{"compound": "CoPt7", "space_group": "Fm-3m", "system": "spins alternating (111) planes", "method": "r²SCAN", "V/N [Å^3/atom]": 14.9}
{"compound": "gallium sesquisulfide", "space_group": "No. 44", "system": "self-trapped electron polaron", "method": "r²SCAN", "remark": "no self-trapped carrier was found", "polaron binding energy [eV]": 0.00}
{"compound": "Ca3ZnSn2", "space_group": "P4/mmm", "method": "r²SCAN", "ρ_calc [g/cm3]": 4.360, "average nearest-neighbor distance [Å]": 3.240, "a-axis lattice constant [Å]": 3.683, "length of lattice vector c [Å]": 11.88, "Zn-site bond length averaged over the 8 nearest neighbours [Å]": 3.170}
{"compound": "Zr₄TiIn₃", "space_group": "No. 139", "method": "r²SCAN", "number of electrons in occupied 4d states per Zr atom": 3.1, "occupied Zr 4d band centre relative to E_F [eV]": -1.47, "number of electrons in occupied 3d states per Ti atom": 2.8, "occupied Ti 3d band centre relative to E_F [eV]": -1.15, "number of electrons in occupied 5s states per In atom": 1.1, "occupied In 5s band centre relative to E_F [eV]": -6.10}
{"compound": "Sr₃LaPd₈", "space_group": "No. 160", "method": "r²SCAN", "N(E_F) [per eV per atom]": 0.65}
{"compound": "Ba₂Pd₆GeBi", "space_group": "No. 12", "method": "r²SCAN", "unscreened Drude ħω_p [eV]": 2.73, "lowest unscreened intraband plasma energy over electric-field directions [eV]": 2.09, "energy of the lowest-lying plasmon [eV]": 9.09, "opaque-surface solar absorptance α_sol [%]": 48, "visible light transmittance of a 10 nm film [%]": 28, "width of the hyperbolic frequency range [eV]": 0.00}
{"compound": "Ni₂Rh₇", "space_group": "No. 162", "method": "r²SCAN", "N(E_F) [per eV per atom]": 1.21}
{"compound": "Ni₂Au₃CuSn₆", "space_group": "No. 163", "method": "PET-MAD-S 1.6 (machine-learned potential)", "V/N [Å^3/atom]": 19.9}
{"compound": "CrMn₆Co₅", "space_group": "No. 65", "method": "r²SCAN with spin–orbit coupling", "spin magnetization [T]": 1.74}
{"compound": "lead metasilicate", "space_group": "No. 221", "system": "-3% biaxial strain in the (001) plane", "method": "r²SCAN", "V/N [Å^3/atom]": 10.0, "lab value": "unstrained PbSiO3 (P2/c): volume = 14.79 Å³/atom (diffraction)"}
{"compound": "ZnSn(As₁₋ₓPₓ)₂ (x = 0.625)", "space_group": "No. 122", "system": "statistically disordered mixed crystal", "method": "r²SCAN+rVV10", "mean nearest-neighbour Zn–As distance [Å]": 2.45, "mean nearest-neighbour Zn–P distance [Å]": 2.37, "mean nearest-neighbour Sn–As distance [Å]": 2.60, "mean nearest-neighbour Sn–P distance [Å]": 2.53}
{"compound": "cubic scandia", "space_group": "No. 206", "method": "r²SCAN, of the electrons alone, at long wavelengths", "birefringence magnitude": 0.000, "refraction index": 2.064, "lab value": "refractive index = 1.994 (at 589 nm)"}
{"compound": "YNiNpO6", "space_group": "P-31c", "method": "r²SCAN+U", "m_h* (ab plane) [mₑ]": 9.7}
{"compound": "La₅Sn₂Bi₂", "space_group": "No. 64", "method": "r²SCAN+rVV10", "average Bader charge of La [e]": 1.33, "average Bader charge of Sn [e]": -1.69, "average Bader charge of Bi [e]": -1.64}
{"compound": "MgTi₂₃O₄₀", "space_group": "No. 8", "method": "r²SCAN+U", "second-order elastic constant C46 [GPa]": 1.6}
{"compound": "Ga4Se3", "space_group": "Pnnm", "method": "r²SCAN+rVV10", "ρ_calc [g/cm3]": 5.41, "E_compound − E_competing phases [meV/atom]": 99, "cohesive energy of the solid [eV per atom]": 3.37}